Crystal & Symmetry & Case & expt. & Method & Remark & Result \\
\hline
TaIr$_2$Zn intermetallic & Pmmm & - & - & r²SCAN & - & bare Drude plasma energy 6.09 eV; minimum unscreened plasma energy over polarizations 3.13 eV; energy of the lowest-lying plasmon 14.72 eV; total solar absorptance of an opaque surface 43 %; luminous transmittance of a 10 nm thick film 20 %; hyperbolic bandwidth 0.39 eV \\
HfZrO4 & Pc & Sr on Hf's site next to Ti on Hf's site, an ordered alloy & - & r²SCAN & the host may rearrange around Sr_Hf–Ti_Hf(+1); a lower state of Sr_Hf–Ti_Hf(+1) may be missing; the host may rearrange around Sr_Hf(+1) & E$_b$ (energy cost of separating the pair) for Sr$_{\mathrm{Hf}}^{1+}$ + Ti$_{\mathrm{Hf}}^{0}$ ⇌ (Sr$_{\mathrm{Hf}}$-Ti$_{\mathrm{Hf}}$)$^{1+}$ 0.72 eV \\
S2 Se1 Ti2 & Cmc2$_1$ & - & - & r2SCAN+rVV10 & - & E$_{form}$ -1.55 eV atom⁻¹ \\
lanthanum titanium oxide (La$_4$Ti$_3$O$_{12}$) & P-1 & - & - & r²SCAN & - & electron effective mass along b 0.60 m_0; conduction-band effective mass along a 0.85 m_0 \\
Au$_{12}$In$_3$Ga intermetallic & P4/mmm & - & - & r²SCAN & - & DOS at E$_F$ 0.32 per eV per atom \\
largely disordered Hf3Cu on amorphous Al2O3 with 2 O/nm² between them & - & - & - & r2SCAN with HSE06 band edges & a learned potential made the glass; doubtful & hole barrier height 4.674 eV \\
potassium triselenide & Cmc2$_1$ & - & volume = 30.89 Å³/atom (diffraction) & r2SCAN+rVV10 & - & average volume per atom 29.9 Å³/atom \\
cesium rubidium palladium bromide (CsRbPdBr$_4$) & Pmmm & - & - & r2SCAN + SOC & - & energy separation between the VBM and the split-off band 0.29 eV; SOC-induced valence-band spin splitting 0.00 meV; valence-band linear Rashba/Dresselhaus spin-splitting coefficient 0.00 eV Å; conduction-band spin splitting Δ$_c$ 0.00 meV; spin-splitting coefficient α$_{CB}$ 0.00 eV Å \\